First-principles data

| Compound | Symmetry | System | Theory | Result | lab value |
|---|---|---|---|---|---|
| hexagonal gadolinium(III) oxide | P-3m1, trigonal | - | a learned potential, harmonic, on a structure that the potential relaxed and DFT didn't | MLIP-predicted lowest ω_opt(Γ) (< 0 if imaginary) 107 1/cm; MLIP highest zone-center phonon frequency without the non-analytical correction 482 1/cm; MLIP-predicted frequency of the softest cell-doubling mode (negative for an unstable mode) 66 1/cm; frequency of the most unstable phonon mode with a machine-learned interatomic potential (negative, or 0 if all modes are stable) 0 1/cm; maximum phonon frequency (machine-learning potential) 580 1/cm; ⟨ωph⟩ (ML potential) 288 1/cm | Gd2O3 (Ia-3): highest zone-centre phonon = 569 cm⁻¹ (powder, Raman) |
| NbP5O15 | P1, triclinic | - | a learned potential, harmonic, on a structure that the potential relaxed and DFT didn't | MLIP-predicted lowest ω_opt(Γ) (< 0 if imaginary) 68 1/cm; MLIP highest zone-center phonon frequency without the non-analytical correction 1382 1/cm; MLIP-predicted frequency of the softest cell-doubling mode (negative for an unstable mode) 26 1/cm; frequency of the most unstable phonon mode with a machine-learned interatomic potential (negative, or 0 if all modes are stable) 0 1/cm; maximum phonon frequency (machine-learning potential) 1412 1/cm; ⟨ωph⟩ (ML potential) 553 1/cm | - |
| ZnBe4S5 | Imm2, orthorhombic | - | a learned potential, harmonic, on a structure that the potential relaxed and DFT didn't | MLIP-predicted lowest ω_opt(Γ) (< 0 if imaginary) 105 1/cm; MLIP highest zone-center phonon frequency without the non-analytical correction 629 1/cm; MLIP-predicted frequency of the softest cell-doubling mode (negative for an unstable mode) 63 1/cm; frequency of the most unstable phonon mode with a machine-learned interatomic potential (negative, or 0 if all modes are stable) 0 1/cm; maximum phonon frequency (machine-learning potential) 674 1/cm; ⟨ωph⟩ (ML potential) 372 1/cm | - |
| BaNi2Ge2 | C2/m, monoclinic | - | PET-MAD, harmonic (on a structure that the potential relaxed and DFT didn't) | MLIP-predicted lowest ω_opt(Γ) (< 0 if imaginary) 63 1/cm; MLIP highest zone-center phonon frequency without the non-analytical correction 293 1/cm; MLIP-predicted frequency of the softest cell-doubling mode (negative for an unstable mode) 40 1/cm; frequency of the most unstable phonon mode with a machine-learned interatomic potential (negative, or 0 if all modes are stable) 0 1/cm; maximum phonon frequency (machine-learning potential) 294 1/cm; ⟨ωph⟩ (ML potential) 157 1/cm | - |
| W3Re | Pm-3n, cubic | - | PET-OMat, harmonic (on a structure that the potential relaxed and DFT didn't) | MLIP-predicted lowest ω_opt(Γ) (< 0 if imaginary) 100 1/cm; MLIP highest zone-center phonon frequency without the non-analytical correction 243 1/cm; MLIP-predicted frequency of the softest cell-doubling mode (negative for an unstable mode) 71 1/cm; frequency of the most unstable phonon mode with a machine-learned interatomic potential (negative, or 0 if all modes are stable) 0 1/cm; maximum phonon frequency (machine-learning potential) 247 1/cm; ⟨ωph⟩ (ML potential) 139 1/cm | - |
| rubidium indium selenide | I4/mcm, tetragonal | - | a learned potential, harmonic, on a structure that the potential relaxed and DFT didn't | MLIP-predicted lowest ω_opt(Γ) (< 0 if imaginary) 64 1/cm; MLIP highest zone-center phonon frequency without the non-analytical correction 240 1/cm; MLIP-predicted frequency of the softest cell-doubling mode (negative for an unstable mode) 35 1/cm; frequency of the most unstable phonon mode with a machine-learned interatomic potential (negative, or 0 if all modes are stable) 0 1/cm; maximum phonon frequency (machine-learning potential) 241 1/cm; ⟨ωph⟩ (ML potential) 119 1/cm | - |
| LuZrO3F | P21 | - | PET-MAD, harmonic, on a structure that the potential relaxed and DFT didn't | MLIP-predicted lowest ω_opt(Γ) (< 0 if imaginary) 92 1/cm; MLIP highest zone-center phonon frequency without the non-analytical correction 688 1/cm; MLIP-predicted frequency of the softest cell-doubling mode (negative for an unstable mode) 64 1/cm; frequency of the most unstable phonon mode with a machine-learned interatomic potential (negative, or 0 if all modes are stable) 0 1/cm; maximum phonon frequency (machine-learning potential) 729 1/cm; ⟨ωph⟩ (ML potential) 329 1/cm | - |
| K2P2O5 | C2/m | - | a learned potential, harmonic, on a structure that the potential relaxed and DFT didn't | MLIP-predicted lowest ω_opt(Γ) (< 0 if imaginary) -46 1/cm; MLIP highest zone-center phonon frequency without the non-analytical correction 1271 1/cm; MLIP-predicted frequency of the softest cell-doubling mode (negative for an unstable mode) -44 1/cm; frequency of the most unstable phonon mode with a machine-learned interatomic potential (negative, or 0 if all modes are stable) -46 1/cm; maximum phonon frequency (machine-learning potential) 1316 1/cm | - |
| U2Nb | P6/mmm | - | PET-OMat, harmonic (on a structure that the potential relaxed and DFT didn't) | MLIP-predicted lowest ω_opt(Γ) (< 0 if imaginary) 71 1/cm; MLIP highest zone-center phonon frequency without the non-analytical correction 180 1/cm; MLIP-predicted frequency of the softest cell-doubling mode (negative for an unstable mode) -64 1/cm; frequency of the most unstable phonon mode with a machine-learned interatomic potential (negative, or 0 if all modes are stable) -64 1/cm; maximum phonon frequency (machine-learning potential) 217 1/cm | - |
| LiYbAs | P-62m, hexagonal | - | a learned potential, harmonic, on a structure that the potential relaxed and DFT didn't | MLIP-predicted lowest ω_opt(Γ) (< 0 if imaginary) 75 1/cm; MLIP highest zone-center phonon frequency without the non-analytical correction 377 1/cm; MLIP-predicted frequency of the softest cell-doubling mode (negative for an unstable mode) 43 1/cm; frequency of the most unstable phonon mode with a machine-learned interatomic potential (negative, or 0 if all modes are stable) 0 1/cm; maximum phonon frequency (machine-learning potential) 384 1/cm; ⟨ωph⟩ (ML potential) 182 1/cm | - |
| ScRh3B2 | P-62m, hexagonal | element: Sc | a learned potential, harmonic, on a structure that the potential relaxed and DFT didn't | MLIP-predicted lowest ω_opt(Γ) (< 0 if imaginary) 54 1/cm; MLIP highest zone-center phonon frequency without the non-analytical correction 646 1/cm; MLIP-predicted frequency of the softest cell-doubling mode (negative for an unstable mode) 8 1/cm; maximum phonon frequency (machine-learning potential) 750 1/cm | - |
| V2Mo2O11 | C2, monoclinic | - | a learned potential, harmonic, on a structure that the potential relaxed and DFT didn't | MLIP-predicted lowest ω_opt(Γ) (< 0 if imaginary) 69 1/cm; MLIP highest zone-center phonon frequency without the non-analytical correction 994 1/cm; MLIP-predicted frequency of the softest cell-doubling mode (negative for an unstable mode) -76 1/cm; frequency of the most unstable phonon mode with a machine-learned interatomic potential (negative, or 0 if all modes are stable) -76 1/cm; maximum phonon frequency (machine-learning potential) 1060 1/cm | - |
| Sr2ZnAlGe2 | P-6m2, hexagonal | - | PET-OMAD, harmonic (on a structure that the potential relaxed and DFT didn't) | MLIP-predicted lowest ω_opt(Γ) (< 0 if imaginary) 66 1/cm; MLIP highest zone-center phonon frequency without the non-analytical correction 354 1/cm; MLIP-predicted frequency of the softest cell-doubling mode (negative for an unstable mode) 44 1/cm; frequency of the most unstable phonon mode with a machine-learned interatomic potential (negative, or 0 if all modes are stable) 0 1/cm; maximum phonon frequency (machine-learning potential) 354 1/cm; ⟨ωph⟩ (ML potential) 151 1/cm | - |
| LiPtH3 | Cmcm, orthorhombic | element: H | PET-OMat, harmonic (on a structure that the potential relaxed and DFT didn't) | MLIP-predicted lowest ω_opt(Γ) (< 0 if imaginary) -501 1/cm; MLIP highest zone-center phonon frequency without the non-analytical correction 1890 1/cm; MLIP-predicted frequency of the softest cell-doubling mode (negative for an unstable mode) -522 1/cm; frequency of the most unstable phonon mode with a machine-learned interatomic potential (negative, or 0 if all modes are stable) -522 1/cm; maximum phonon frequency (machine-learning potential) 1890 1/cm | - |
| Na3CrF6 | P21/c | element: Cr | PET-OMat, harmonic (on a structure that the potential relaxed and DFT didn't) | MLIP-predicted lowest ω_opt(Γ) (< 0 if imaginary) 61 1/cm; MLIP highest zone-center phonon frequency without the non-analytical correction 537 1/cm; MLIP-predicted frequency of the softest cell-doubling mode (negative for an unstable mode) 22 1/cm; frequency of the most unstable phonon mode with a machine-learned interatomic potential (negative, or 0 if all modes are stable) 0 1/cm; maximum phonon frequency (machine-learning potential) 575 1/cm; ⟨ωph⟩ (ML potential) 247 1/cm | - |
| Y13Rh4Sb9Te4 | R3 | - | a learned potential, harmonic, on a structure that the potential relaxed and DFT didn't | MLIP-predicted lowest ω_opt(Γ) (< 0 if imaginary) 60 1/cm; MLIP highest zone-center phonon frequency without the non-analytical correction 211 1/cm; MLIP-predicted frequency of the softest cell-doubling mode (negative for an unstable mode) 36 1/cm; frequency of the most unstable phonon mode with a machine-learned interatomic potential (negative, or 0 if all modes are stable) 0 1/cm; maximum phonon frequency (machine-learning potential) 213 1/cm; ⟨ωph⟩ (ML potential) 129 1/cm | - |
| Nb3SnH2 | P42/mmc, tetragonal | element: H | a learned potential, harmonic, on a structure that the potential relaxed and DFT didn't | MLIP-predicted lowest ω_opt(Γ) (< 0 if imaginary) 101 1/cm; MLIP highest zone-center phonon frequency without the non-analytical correction 1619 1/cm; MLIP-predicted frequency of the softest cell-doubling mode (negative for an unstable mode) 77 1/cm; frequency of the most unstable phonon mode with a machine-learned interatomic potential (negative, or 0 if all modes are stable) 0 1/cm; maximum phonon frequency (machine-learning potential) 1619 1/cm; ⟨ωph⟩ (ML potential) 549 1/cm | - |
| SeO2 | P212121 | - | PET-MAD, harmonic (on a structure that the potential relaxed and DFT didn't) | MLIP-predicted lowest ω_opt(Γ) (< 0 if imaginary) 43 1/cm; MLIP highest zone-center phonon frequency without the non-analytical correction 966 1/cm; MLIP-predicted frequency of the softest cell-doubling mode (negative for an unstable mode) 31 1/cm; maximum phonon frequency (machine-learning potential) 987 1/cm | - |
| RbSrAu4 | P6/mmm, hexagonal | element: Au | a learned potential, harmonic, on a structure that the potential relaxed and DFT didn't | MLIP-predicted lowest ω_opt(Γ) (< 0 if imaginary) 42 1/cm; MLIP highest zone-center phonon frequency without the non-analytical correction 130 1/cm; MLIP-predicted frequency of the softest cell-doubling mode (negative for an unstable mode) -6 1/cm; maximum phonon frequency (machine-learning potential) 139 1/cm | - |
| K3AgBr4 | Pm-3m, cubic | element: Ag | PET-MAD, harmonic (on a structure that the potential relaxed and DFT didn't) | MLIP-predicted lowest ω_opt(Γ) (< 0 if imaginary) -69 1/cm; MLIP highest zone-center phonon frequency without the non-analytical correction 160 1/cm; MLIP-predicted frequency of the softest cell-doubling mode (negative for an unstable mode) -69 1/cm; frequency of the most unstable phonon mode with a machine-learned interatomic potential (negative, or 0 if all modes are stable) -69 1/cm; maximum phonon frequency (machine-learning potential) 175 1/cm | - |
| CsRb2PtF7 | P4/mbm, tetragonal | element: Rb | a learned potential, harmonic, on a structure that the potential relaxed and DFT didn't | MLIP-predicted lowest ω_opt(Γ) (< 0 if imaginary) 44 1/cm; MLIP highest zone-center phonon frequency without the non-analytical correction 621 1/cm; MLIP-predicted frequency of the softest cell-doubling mode (negative for an unstable mode) -15 1/cm; frequency of the most unstable phonon mode with a machine-learned interatomic potential (negative, or 0 if all modes are stable) -15 1/cm; maximum phonon frequency (machine-learning potential) 629 1/cm | - |
| BaMgS2 | Cmc21 | - | a learned potential, harmonic, on a structure that the potential relaxed and DFT didn't | MLIP-predicted lowest ω_opt(Γ) (< 0 if imaginary) 64 1/cm; MLIP highest zone-center phonon frequency without the non-analytical correction 412 1/cm; MLIP-predicted frequency of the softest cell-doubling mode (negative for an unstable mode) 20 1/cm; frequency of the most unstable phonon mode with a machine-learned interatomic potential (negative, or 0 if all modes are stable) 0 1/cm; maximum phonon frequency (machine-learning potential) 452 1/cm; ⟨ωph⟩ (ML potential) 194 1/cm | - |
| GeOs2Se2S | P21 | element: Ge | a learned potential, harmonic, on a structure that the potential relaxed and DFT didn't | MLIP-predicted lowest ω_opt(Γ) (< 0 if imaginary) 111 1/cm; MLIP highest zone-center phonon frequency without the non-analytical correction 358 1/cm; MLIP-predicted frequency of the softest cell-doubling mode (negative for an unstable mode) 74 1/cm; frequency of the most unstable phonon mode with a machine-learned interatomic potential (negative, or 0 if all modes are stable) 0 1/cm; maximum phonon frequency (machine-learning potential) 360 1/cm; ⟨ωph⟩ (ML potential) 221 1/cm | - |
| InSbSe2 | R3m, rhombohedral | - | a learned potential, harmonic, on a structure that the potential relaxed and DFT didn't | MLIP-predicted lowest ω_opt(Γ) (< 0 if imaginary) 51 1/cm; MLIP highest zone-center phonon frequency without the non-analytical correction 177 1/cm; MLIP-predicted frequency of the softest cell-doubling mode (negative for an unstable mode) 24 1/cm; frequency of the most unstable phonon mode with a machine-learned interatomic potential (negative, or 0 if all modes are stable) 0 1/cm; maximum phonon frequency (machine-learning potential) 196 1/cm; ⟨ωph⟩ (ML potential) 90 1/cm | - |